Lattice constant a: theory against experiment

DyFe3B4O12 (R32). Experiment gives 9.543 Å (293 K, diffraction structure refinement in R32). Calculations give 9.623 Å with PBE+U.

cubic perovskite RbHgF3 (Pm-3m). In the lab it is 4.47 Å (diffraction). Calculations give 4.552 Å with r2SCAN.

Y2RhSi3 (P63/mmc). Measurements give 8.131 Å (AlB2-derived hexagonal, powder X-ray diffraction) and 8.086 Å. Calculations give 8.139 Å with r2SCAN.

Fe2GaO4 (Fd-3m). Measurements give 8.368 Å (spinel). Calculations give 8.354 Å with PBEsol.

TmBi2O4Cl (P4/mmm). Measurements give 3.833 Å (diffraction). Calculations give 3.824 Å with PBEsol.

U3Si2C2 (I4/mmm). Measurements give 3.574 Å (single crystal, X-ray diffraction). Calculations give 3.607 Å with PBEsol.

Hf2Ni (I4/mcm). Measurements give 6.405 Å. Calculations give 6.349 Å with PBEsol and 6.362 Å with r2SCAN.

sulvanite NbCu3Te4 (P-43m). Experiment gives 5.923 Å (powder). Calculations give 5.862 Å with PBEsol and 5.962 Å with r2SCAN.